formula	symmetry	system	theory	remark	result	experiment
MgOs3B4	Cmcm	-	DFT (r2SCAN)	-	main component V$_{zz}$ of the EFG tensor at Mg 1.00 ×10²¹ V/m²; electric field gradient asymmetry η at the magnesium nucleus 0.25; unsigned quadrupole coupling constant (QCC) of Mg 4.82 MHz; highest NQR transition frequency for Mg 1.43 MHz	-
Lu$_{2}$Zr$_{2}$O$_{7}$	C2/m, #12	-	DFT (r2SCAN)	-	distance to the convex hull 133 meV atom⁻¹; crystal binding energy relative to isolated atoms 7.31 eV per atom; mass density 6.17 g/cm³	-
beta-MgMoO4	C2/m	-	PBE+U	-	enthalpy of formation -2.4 eV per atom	formation enthalpy = -329.9 kcal/mol (298 K)
GaAlAs$_{2}$O$_{8}$	P$\bar{1}$, #2	(010) face	HSE06, as a correction to r²SCAN+rVV10	-	surface ionisation potential at the HSE06 level 10.08 eV	-
cadmium telluride	-	phosphorus-silver pair (P$_{\mathrm{Te}}$–Ag$_{\mathrm{Cd}}$)	hybrid DFT (HSE06)	-	binding energy (> 0 is attractive) for E$_{F}$ at midgap -0.46 eV; binding energy (> 0 is attractive) for E$_{F}$ at the CBM -0.54 eV	-
Au$_{2}$O$_{3}$Se$_{3}$S	P2$_{1}$/m, #11	-	r²SCAN+rVV10	-	enthalpy of formation -0.6 eV per atom	-
In$_{4}$GeO$_{3}$	I4/mmm, #139	-	MS-PBEl	-	electronic density of states near the Fermi level (within about 0.2 eV) 0.307 states/eV per atom	-
BiSn$_{4}$S$_{7}$	Cm, #8	-	r²SCAN+rVV10	-	Bader volume averaged over Bi sites 22.6 Å³; Bader volume averaged over Sn sites 19.9 Å³; Bader volume averaged over S sites 27.0 Å³	-
silver thiophosphate (100) [Pmn2$_{1}$]/boron phosphide (110) [F$\bar{4}$3m] stack	-	-	r²SCAN+rVV10	-	ideal work of separation (W$_{sep}$) 1.03 J/m^2; shortest interfacial contact distance 1.94 Å; interface dipole Δ -0.72 eV	-
(ClO$_{2}$)BF$_{4}$	Cc, #9	-	r²SCAN+rVV10	-	gravimetric heat capacity at constant volume (298 K) 0.895 J/(g K)	-
CePt	Cmcm, #63	-	vdW-DF-cx	-	average volume per atom 23 A^3/atom	volume = 23.78 Å³/atom (diffraction)
Na$_{3}$Li$_{3}$Cu$_{4}$CoF$_{21}$	P1, #1	-	r²SCAN+U	-	rigidity modulus 29 GPa; Young's modulus of elasticity 74 GPa	-
pyrochlore cadmium pyroantimonate	-	-	hybrid DFT (HSE06)	-	computed min. direct gap 2.47 eV; mass density 7.08 g/cm³; ΔE vs. competing phases -47 meV atom⁻¹	-
Sc$_{2}$NiPdGa$_{4}$	Amm2, #38	-	DFT (r2SCAN)	-	bulk modulus K 118 GPa	-
MgZn$_{3}$S$_{4}$	P$\bar{4}$3m, #215	-4.5% equibiaxial strain in (001)	PET-MAD-S 1.6 (machine-learned potential)	-	strain energy E$_{s}$ 21.91 meV atom⁻¹; average in-plane stress (tensile positive) -4.080 GPa	-
crystalline TaZrC$_{2}$ gate electrode on a-Al$_{2}$O$_{3}$	-	-	r²SCAN with HSE06 band edges	a learned potential made the glass; doubtful	hole barrier height 4.291 eV	-
YSc$_{3}$Hf	P$\bar{1}$, #2	-	DFT (r2SCAN)	-	interstitial electron count per f.u. 0.13	-
sodium (110) [Im$\bar{3}$m]/gadolinium tantalate (001) [P2/c] stack	-	-	r²SCAN+rVV10	-	shortest interfacial contact distance 2.24 Å; interface dipole Δ -0.339 eV	-
pentamolybdenum trisilicide (110) [I4/mcm]/SrMg$_{2}$Bi$_{2}$ (0001) [P$\bar{3}$m1] stack	-	-	r²SCAN+rVV10	this method failed a lab check: work of separation	ideal work of separation (W$_{sep}$) 1.60 J/m^2	-
NiAs-type manganese antimonide	P6$_{3}$/mmc, #194	-	DFT (r2SCAN)	-	bulk modulus K 55 GPa	-
Hf$_{6}$WSb$_{2}$	P$\bar{6}$2m, #189	-	DFT (r2SCAN)	-	average volume per atom 21 A^3/atom	-
Ca$_{3}$Si$_{2}$	P4/mbm, #127	-	DFT (r2SCAN)	-	enthalpy of formation -0.5 eV per atom	-
Hf$_{2}$FeRu	P4/mmm, #123	-	DFT (r2SCAN)	-	D(E$_{F}$) with spin-orbit interaction 0.26 per eV per atom; cohesive energy per atom with spin-orbit coupling (SOC) 6.18 eV per atom	-
SrCaLaBiO6	Pc	-	DFT (r2SCAN)	-	electron Fröhlich coupling constant 2.90; stabilisation energy of the electron polaron 163 meV; polaron effective mass m*$_{p}$ (electron) 1.6 mₑ; mean polar LO phonon energy 54 meV	-